EuB2O4 (space group Pbcn, No. 60); r²SCAN and HSE06; ν of the strongest IR band 1394 cm-1; infrared intensity IIR of the strongest IR-active phonon 2969 km/mol; total IR intensity 6268 km/mol; wavenumber of the highest-lying longitudinal polar phonon 1591 cm-1
YCoRuP2 (space group I-4m2, No. 119); DFT (r2SCAN); ⟨V_Bader⟩(Y) 13.8 Å^3; ⟨V_Bader⟩(Co) 11.5 Å^3; ⟨V_Bader⟩(Ru) 15.8 Å^3; ⟨V_Bader⟩(P) 15.8 Å^3
Li3Ba2CdBi4 (space group P-4m2, No. 115); r²SCAN+rVV10; ⟨V_Bader⟩(Li) 4.0 Å^3; ⟨V_Bader⟩(Ba) 30.0 Å^3; ⟨V_Bader⟩(Cd) 26.0 Å^3; ⟨V_Bader⟩(Bi) 46.8 Å^3
PdSbTe4 (space group P2/m, No. 10); r²SCAN+rVV10; Drude plasma frequency 5.07 eV; Fermi velocity vF (rms) 7.70 ×10⁵ m/s; ρ0λ product 15.4 ×10⁻¹⁶ Ω m²; smallest principal plasma frequency 4.67 eV; plasma frequency along the direction where it is highest 5.67 eV; ρλ product along the best axis 12.4 ×10⁻¹⁶ Ω m²
ZrVB4 (space group P6/mmm, No. 191); DFT (r2SCAN); elastic stiffness constant C11 613 GPa; elastic stiffness constant C12 86.2 GPa; elastic stiffness constant C13 132 GPa; elastic stiffness constant C33 458 GPa; elastic stiffness constant C44 249 GPa
CaFeO2Cl (space group C2/m, No. 12); r²SCAN+U; maximum phonon frequency 659 cm-1; maximum ωLO(Γ) 659 cm-1; average phonon wavenumber 293 cm-1; Debye temperature from the first moment of the phonon density of states 563 K; largest phonon DOS gap 0 cm-1; zero-point energy correction 54.6 meV atom⁻¹
V2CoIr (space group P4/mmm); DFT (r2SCAN); number of electrons in occupied 3d states per V atom 3.9; vanadium 3d band centre (filled states only, Fermi level at zero) -2.06 eV; number of electrons in occupied 3d states per Co atom 7.8; cobalt 3d band centre (filled states only, Fermi level at zero) -2.02 eV; number of electrons in occupied 5d states per Ir atom 7.9; iridium 5d band centre (filled states only, Fermi level at zero) -3.77 eV
Cr2SiO4 (space group P4_2/mcm, No. 132); r²SCAN+U; ΔHf -2.4 eV atom⁻¹
MoCoRu2 (space group P4/mmm); DFT (r2SCAN); volume-normalized absorption cross section of a small nanosphere in water (400–700 nm) 6.3 μm²/μm³; volume-normalized absorption cross section of a small nanosphere in water (700–1350 nm) 2.1 μm²/μm³
BaPbNb2O6 (space group Fm-3m, No. 225), under an applied pressure of 7.5 GPa; DFT (r2SCAN); minimum optical phonon frequency ω_min at the Γ point (imaginary modes negative) 37.79 cm-1
HfO2 (space group Pca2_1, No. 29), yttrium–titanium defect pair (Y_Hf–Ti_Hf); hybrid DFT (HSE06); binding energy Eb (Fermi energy at mid-gap, positive if bound) 0.15 eV; binding energy Eb (Fermi energy at the conduction band edge, positive if bound) -0.31 eV; binding energy Eb (neutral pair from neutral constituents, positive if bound) 0.29 eV
Ta6V3Ni3C2 (space group Imm2, No. 44); DFT (r2SCAN); ΔHf -0.4 eV atom⁻¹
Ag2IF·H2O (space group P2_1, No. 4); r²SCAN+rVV10 and r²SCAN; Fröhlich polaron constant α of conduction electrons 1.42; polaronic binding energy of a conduction electron 35 meV; electron polaron mass 0.34 m_e; hole Fröhlich coupling constant 2.77; hole-polaron binding energy Eb 71 meV; effective longitudinal optical phonon frequency 24 meV
TaNbV2O10 (space group P1, No. 1), neutral vacant vanadium site (Va_V) (5-fold site), simulation box of 28 atoms; DFT (PBEsol) (remark: doubtful: it relaxed to a cell whose proportions differ from the given one's by over 8%); theoretical widest gap in the density of states around EF 1.205 eV; theoretical gap between the highest occupied and lowest unoccupied levels 0.000 eV
Te2SO4F6 (space group P2_12_12_1, No. 19); DFT (r2SCAN); hull distance 0.0 meV atom⁻¹; cohesion energy 3.68 eV atom⁻¹; volumetric mass density 3.89 g/cc; formation energy per atom including spin-orbit coupling -1.812 eV atom⁻¹
BaCoAm2S5 (space group I4/mcm, No. 140); DFT (r2SCAN); Fermi-level DOS projected onto Ba 5d orbitals (per eV per Ba atom) 0.062; Fermi-level DOS projected onto Co 3d orbitals (per eV per Co atom) 0.36; Fermi-level DOS projected onto Am 6d orbitals (per eV per Am atom) 0.093; Fermi-level DOS projected onto Am 5f orbitals (per eV per Am atom) 2.40; Fermi-level DOS projected onto S 3p orbitals (per eV per S atom) 0.26
Sr2Cu2NpS5 (space group C2/m, No. 12); DFT (r2SCAN); hull distance 0.0 meV atom⁻¹; cohesion energy 4.74 eV atom⁻¹; volumetric mass density 5.35 g/cc; formation energy per atom including spin-orbit coupling -1.683 eV atom⁻¹
Ag2S2O7 (space group P-1); DFT (r2SCAN); bulk/shear modulus ratio 3.98; longitudinal wave velocity 3.52 km/s; transverse sound velocity 1.53 km/s; average sound velocity 1.72 km/s; TD 218 K; minimum lattice thermal conductivity κ_min 0.66 W/(m K)
C10H8N2S2 (space group P2_1/c, No. 14), under an applied pressure of 3 GPa; r²SCAN+D3(BJ); volume per atom 9 Å^3/atom; vs experiment: C10H8N2S2 (P21/c) at ambient pressure: volume = 10.94 Å³/atom (153 K, diffraction)
Ag2CuAl (space group Imm2, No. 44); hybrid DFT (HSE06); near-Fermi-level density of states (DOS, window half-width ≈ 0.2 eV) 0.223 states/eV per atom; Fermi-surface average of vF 12.67 10⁵ m/s
Mg3P2 (space group Ia-3), interstitial P, in the growth that favours it most; r²SCAN with HSE06 band edges (remark: further charges may be stable); ΔHf (EF = E_VBM + Eg/2) 1.71 eV
Pd2PtAg6 (space group C2/m); DFT (r2SCAN); Drude plasma frequency 5.32 eV; Fermi velocity vF (rms) 8.54 ×10⁵ m/s; ρ0λ product 15.5 ×10⁻¹⁶ Ω m²; smallest principal plasma frequency 4.71 eV; plasma frequency along the direction where it is highest 5.77 eV; ρλ product along the best axis 13.6 ×10⁻¹⁶ Ω m²
a-Zr–Al–O (18.2 at.% Zr, 18.2 at.% Al and 63.6 at.% O), interstitial fluorine (F_i), ⟨…⟩ over sites; hybrid DFT (HSE06) (remark: this method failed its lab check; a learned potential made the glass); (0/-1) thermodynamic transition level above the valence band edge 1.01 eV; (0/-1) thermodynamic transition level below the conduction band edge 4.26 eV
TiRh4Zn2Mg (space group P4/mmm); DFT (PBEsol); minimum optical phonon frequency ω_min at the Γ point (imaginary modes negative) 94.68 cm-1; phonon-limited in-plane resistivity ρab at 300 K 9.813 μΩ·cm; phonon-induced electrical resistivity in the c direction at 300 K 9.835 μΩ·cm; dimensionless electron–phonon coupling λel-ph 0.192; mean free path of electrons at 300 K 14.35 nm